TiNb2Ru5Ge2 (R-3m, rhombohedral) | DFT (r2SCAN) | largest atom-resolved magnetic moment 0.29 μ_B | magnetization 0.06 T | absolute spin polarisation at the Fermi level 52 % | energy by which FM order is favored over the best competing order 4 meV per magnetic atom
CsLi3TiS4 (P-43m, cubic) | r2SCANh | ΔHf -1.55 eV per atom
KYMn2Te4 (Cm) | DFT (r2SCAN) | ρ 4.78 g/cm³ | cohesion energy 3.63 eV per atom
RhPtGa2 (P21, monoclinic) | DFT (r2SCAN) | ρ 12.55 g/cm³ | formation energy ΔEcp relative to the most competing phases 46 meV per atom | cohesion energy 4.87 eV per atom | density of states at the Fermi level 0.46 per eV per atom
Cs2CdI4 (I-42d) | r2SCAN+rVV10 | ρ 3.99 g/cm³ | formation energy ΔEcp relative to the most competing phases 100 meV per atom | cohesion energy 2.49 eV per atom
NaInW2O8 (P2), neutral O vacancy (site 3 of 4), 24-atom cell, from the pure elements | DFT (LDA) | E_f 4.42 eV
D023 MgAg3 (I4/mmm) | DFT (r2SCAN) | −ε′/ε″ (250 nm) 0.44 | polarization-dependent reflectance difference (250 nm) 2 points
HfPtGe (Pnma) | DFT (r2SCAN) | ρ 14.71 g/cm³ | cohesion energy 6.27 eV per atom | density of states at the Fermi level 0.05 per eV per atom
w-boron nitride (P63mc, hexagonal), at 3 GPa | GW (G0W0 from PBE) | calculated minimum direct energy gap 10.29 eV; vs measured: BN (hexagonal (layered), P63/mmc): smallest direct gap 6.42 eV (film, 300 K, photocurrent excitation spectroscopy)
Ta3As2O10F (C2) | hybrid DFT (HSE06) | calculated Eg (direct) 4.64 eV
InLuO3 (R32, rhombohedral) | r2SCANh | calculated minimum direct energy gap 3.786 eV
LiTc3Pd2 (R3m, rhombohedral), no spin | DFT (r2SCAN) | mean atomic volume 14.2 Å3/atom
TiRhCoAl (P4mm, tetragonal) | MACE-MPA-0 (machine-learned potential) | modulus of rigidity (Hill average) 76.78 GPa | isotropic Young's modulus in the Voigt–Reuss–Hill (VRH) scheme 203.0 GPa | single-crystal elastic constant C11 256.6 GPa | single-crystal elastic constant C12 170.8 GPa | single-crystal elastic constant C13 143.3 GPa | single-crystal elastic constant C33 281.1 GPa
CsNiO2 (Cmcm, orthorhombic) | r2SCAN+rVV10 | mean atomic volume 21.2 Å3/atom
MgF2 (magnesium difluoride) (P42/nmc, tetragonal) | rev-vdW-DF2 | ρ 3.18 g/cm³; vs measured: MgF2 (sellaite, P42/mnm): density 3.15 g/cm³ (given as specific gravity)
InSeBr (indium selenobromide) (R3m, rhombohedral) | hybrid DFT (HSE06) | net magnetic moment μ 0.00 μB/atom
TiSiSe (P4/nmm, tetragonal) | DFT (PBEsol) | ΔHf -0.96 eV per atom
MoZrN2 (P4/nmm, tetragonal) | SevenNet-0 (machine-learned potential) | minimum optical phonon frequency ω_min at the Γ point (imaginary modes negative) 51.78 cm-1
Sc2Ni6B (Fm-3m, cubic) | DFT (PBE) | net magnetic moment μ 0.00 μB/atom
La2SbI2 (R-3m, rhombohedral) | r2SCAN+rVV10 | ΔHf -1.65 eV per atom
TiTaGe2 (R-3m, rhombohedral) | DFT (LDA) (remark: doubtful: it includes the strain energy of another functional's geometry) | ΔHf -0.29 eV per atom
K2AgAuI6 (C2/m, monoclinic) | r2SCAN+rVV10 | mean atomic volume 38.3 Å3/atom
Ag(NO2)2 (C2/m, monoclinic) | DFT (r2SCAN) | ρ 3.20 g/cm³ | formation energy ΔEcp relative to the most competing phases 106 meV per atom | cohesion energy 3.55 eV per atom
LuMnSi (Pnma, orthorhombic) | DFT (r2SCAN) | r²SCAN-calculated μ_0M_s 0.00 T
alpha-GeTe (R3m) | a fit to the RPA's screening (on r2SCAN's bands) | range-separation parameter μ 1.22 Å⁻¹
MoZrTaSe6, 2D sheet | DFT (LDA) (remark: doubtful) | density of states within about 0.2 eV of the Fermi energy 0.612 states/eV per atom
SrZn2P2 (P-3m1, trigonal) | hybrid DFT (HSE06) | calculated Eg (direct) 1.82 eV; vs measured: smallest direct gap 1.89 eV (powder, diffuse reflectance)
NiRhH2 (R-3m) | DFT (r2SCAN) | ρ 9.43 g/cm³ | formation energy ΔEcp relative to the most competing phases 57 meV per atom | cohesion energy 3.65 eV per atom | density of states at the Fermi level 0.59 per eV per atom
Ti6TlSb (Pm-3, cubic) | DFT (r2SCAN) | ρ 6.97 g/cm³ | formation energy ΔEcp relative to the most competing phases 0 meV per atom | cohesion energy 4.34 eV per atom | density of states at the Fermi level 0.75 per eV per atom
Cr5Se5S2Cl (Cm, monoclinic) | DFT (r2SCAN) | net magnetic moment μ 1.15 μB/atom
Y5CAs3 (P63/mcm, hexagonal) | DFT (r2SCAN) | ρ 5.77 g/cm³ | formation energy ΔEcp relative to the most competing phases 110 meV per atom | cohesion energy 5.33 eV per atom | density of states at the Fermi level 0.50 per eV per atom
LaYAl2O6 (I-42m, tetragonal), +0.8% uniaxial strain along [100] | PBE+rVV10L | calculated bandgap 3.68 eV